Computed values

Task: estimate the DFT (PBEsol) result for cubic Mg2Sn.
Answer: lowest zone-center optical phonon frequency (negative if imaginary) 190.8 1/cm, αV/3 (300 K) 16.05 ppm/K, Grüneisen parameter at room temperature 1.378, heat capacity at constant pressure (300 K) 72.33 J/(mol K) and absolute entropy at 298.15 K 103.02 J/(mol K)
As measured, it has a linear thermal expansion coefficient of 16 10⁻⁶/K (300 K), a Grüneisen parameter of 1.27 (high-temperature value, thermal expansion), a heat capacity of 72.5 J/(mol K) (300 K) and a standard entropy of 101.5 J/(mol K) (298 K).

Q: What does DFT (PBEsol) give for In2AlPSb2 (I-4m2, #119)?
A: The lowest zone-center optical phonon frequency (negative if imaginary) is 46.27 1/cm, the αV/3 (300 K) is 4.709 ppm/K, the Grüneisen parameter at room temperature is 0.573, the heat capacity at constant pressure (300 K) is 139.98 J/(mol K) and the absolute entropy at 298.15 K is 221.22 J/(mol K).

Q: What does DFT (PBEsol) give for CaF2-type PtGa2?
A: The lowest zone-center optical phonon frequency (negative if imaginary) is 166.8 1/cm, the αV/3 (300 K) is 10.08 ppm/K, the Grüneisen parameter at room temperature is 1.700, the heat capacity at constant pressure (300 K) is 73.89 J/(mol K) and the absolute entropy at 298.15 K is 118.47 J/(mol K).

Q: What does DFT (PBEsol) give for Heusler TiRu2Al?
A: The lowest zone-center optical phonon frequency (negative if imaginary) is 191.8 1/cm, the αV/3 (300 K) is 7.063 ppm/K, the Grüneisen parameter at room temperature is 1.730, the heat capacity at constant pressure (300 K) is 93.28 J/(mol K) and the absolute entropy at 298.15 K is 105.60 J/(mol K).

Q: What does PET-OMAD-S (machine-learned potential) give for ordered Sc0.25Ga0.5Al0.25N (Cmmm, #65)?
A: The lowest zone-center optical phonon frequency (negative if imaginary) is 141.7 1/cm, the αV/3 (300 K) is 10.51 ppm/K, the Grüneisen parameter at room temperature is 2.068, the heat capacity at constant pressure (300 K) is 39.10 J/(mol K) and the absolute entropy at 298.15 K is 34.74 J/(mol K).

Task: estimate the PET-OMAD-S (machine-learned potential) result for wulfenite (PbMoO4).
Answer: lowest zone-center optical phonon frequency (negative if imaginary) 63.09 1/cm, αV/3 (300 K) 16.31 ppm/K, Grüneisen parameter at room temperature 1.512, heat capacity at constant pressure (300 K) 121.50 J/(mol K) and absolute entropy at 298.15 K 162.96 J/(mol K)
Experiment gives PbMoO4 (I41/a) a linear thermal expansion coefficient of 18.7 10⁻⁶/K (powder, 298 to 1173 K, high-temperature X-ray diffraction), a Grüneisen parameter of 1.393 (298 K, Hill average from single-crystal elastic constants, ultrasonic pulse), a heat capacity of 119 J/(mol K) (298.15 K, adiabatic calorimetry) and a standard entropy of 166.1 J/(mol K) (wulfenite, 298.15 K).

Task: estimate the DFT (PBEsol) result for MoSi2-type TaNi2.
Answer: lowest zone-center optical phonon frequency (negative if imaginary) 176.4 1/cm, αV/3 (300 K) 8.116 ppm/K, CTE perpendicular to c at room temperature 7.691 ppm/K, linear thermal expansion coefficient parallel to the c axis at room temperature 8.965 ppm/K, Grüneisen parameter at room temperature 1.849 and heat capacity at constant pressure (300 K) 72.57 J/(mol K)

Q: What does PET-OMAD-S (machine-learned potential) give for ordered Ge0.75Sn0.25 (P-4m2, #115)?
A: The lowest zone-center optical phonon frequency (negative if imaginary) is 53.84 1/cm, the αV/3 (300 K) is 6.393 ppm/K, the Grüneisen parameter at room temperature is 0.691, the heat capacity at constant pressure (300 K) is 23.63 J/(mol K) and the absolute entropy at 298.15 K is 36.79 J/(mol K).